Computed values

## orthorhombic RuPo2 in Pnnm, #58
r²SCAN+rVV10 results
cell volume per atom: 25.6 Å^3/atom

## otavite (CdCO3) in R-3c, #167
DFT (LDA) results
cell volume per atom: 10.9 Å^3/atom
observed: volume = 11.39 Å³/atom (diffraction)

## hexagonal ordered Mg0.75Cd0.25 in P6_3/mmc, #194
DFT-PBEsol results
cell volume per atom: 21.1 Å^3/atom

## rhombohedral PrAu4Zn in R3m, #160
DFT-r2SCAN results
remark: 4f moments left out
net spin moment: 0.00 μ_B/atom

## MgCuSi in P4/nmm
DFT-r2SCAN results
heat of formation: -0.16 eV/atom

## Ba3Pb5S8 in R-3m
DFT-r2SCAN results
net spin moment: 0.00 μ_B/atom

## monoclinic MnP2O6 in C2, #5
DFT-PBE results
net spin moment: 0.00 μ_B/atom

## Ge5SiN8 in I-4, neutral Ge vacancy (site 1 of 2), 28-atom cell
DFT-PBE results
remark: doubtful
highest spin magnetic moment among all atomic sites: 0.487 Bohr magnetons

## AlB2-type TiB2 in P6/mmm, #191
DFT-PBEsol results
compression modulus: 266 GPa
observed: bulk modulus = 256 GPa (hexagonal, from single-crystal elastic constants)

## hexagonal YCo3B2 in P6/mmm, #191
DFT-PBE results
mass density: 7.31 g cm⁻³
E_hull (compound itself excluded from the hull): -13 meV atom⁻¹
cohesive energy per atom: 5.78 eV/atom
electronic density of states at the Fermi level N(EF): 0.52 per eV per atom

## orthorhombic Na3AlP2 in Ibam, #72
vdW-DF3-opt2 results
net spin moment: 0.00 μ_B/atom

## monoclinic SrCa2I6 in C2/m, #12, temperature: 300
Boltzmann equation in PET-MAD, on a structure that the potential relaxed and DFT didn't results
average lattice thermal conductivity at room temperature from the Boltzmann transport equation with a machine-learned potential: 0.57 W/m-K
lattice thermal conductivity along the most conductive direction at room temperature from the Boltzmann transport equation with a machine-learned potential: 0.69 W/m-K
κL along the lowest-κ direction at room temperature (MLIP, BTE): 0.43 W/m-K
anisotropy factor κ_lat(max)/κ_lat(min) at room temperature from the BTE with MLIP force constants: 1.59
average isotopically pure lattice thermal conductivity at room temperature (BTE, machine-learning potential): 0.57 W/m-K
average fractional linewidth Γ/ω at room temperature from the phonon BTE with an ML potential: 4.3 %

## NaAgBiO3 in Pnn2
DD-r²SCANH with spin-orbit coupling results
theoretical bandgap energy: 2.15 eV

## ScNbMoO7 in R3
DFT-r2SCAN results
heat of formation: -2.77 eV/atom

## orthorhombic Ba2PN3 in Cmcm, #63
DFT-r2SCAN results
mass density: 5.58 g cm⁻³
cohesive energy per atom: 4.65 eV/atom

## monoclinic Ni3Te2 in P2_1/m, #11
PBEsol+DMFT at 600 K with a fixed double counting results
spectral weight on magnetic ions normalised to the total at the poorer edge of the DMFT energy gap, assigned 0 if there is no gap or a broad band sets it: 0.0 %

## monoclinic AcBO3 in P2_1/m, #11, temperature: 300
Boltzmann equation in PET-MAD, on a structure that the potential relaxed and DFT didn't results
average lattice thermal conductivity at room temperature from the Boltzmann transport equation with a machine-learned potential: 2.49 W/m-K
lattice thermal conductivity along the most conductive direction at room temperature from the Boltzmann transport equation with a machine-learned potential: 3.28 W/m-K
κL along the lowest-κ direction at room temperature (MLIP, BTE): 1.81 W/m-K
anisotropy factor κ_lat(max)/κ_lat(min) at room temperature from the BTE with MLIP force constants: 1.81
average isotopically pure lattice thermal conductivity at room temperature (BTE, machine-learning potential): 2.49 W/m-K
average fractional linewidth Γ/ω at room temperature from the phonon BTE with an ML potential: 4.4 %

## tetragonal HfTaCN in P4/mmm, #123
MACE-MPA-0 (machine-learned potential) results
lowest ω_opt(Γ) (< 0 if imaginary): 111.0 cm-1

## orthorhombic Tl2CdInTe5 in Imm2, #44
r²SCAN+rVV10, for the best-conducting or the mean polarisation results
remark: above a zero of ε1 at 1.66 eV that is too damped to count
ħω_p of the lowest plasmon (most conductive polarisation or polarisation average): 12.75 eV

## RuP4 in C2221
DFT-r2SCAN results
heat of formation: -0.49 eV/atom

## CoRh(BO3)2 in R-3, start: HSE06
G0W0 from HSE06 results
minimum direct energy gap Eg from HSE06-based G₀W₀: 3.57 eV
Eg^dir − Eg (HSE06+G0W0): 0.03 eV

## tetragonal NaMnO4 in I4_1/a, #88
DFT-r2SCAN results
cell volume per atom: 12.9 Å^3/atom

## CaAlSiH in P3m1, on the lattice of SrAlSiH
GLLB-SC results
theoretical bandgap energy: 1.29 eV

## orthorhombic ordered Rb0.5Li0.5CuCl2 in I222, #23
r²SCAN+rVV10 results
cell volume per atom: 24.2 Å^3/atom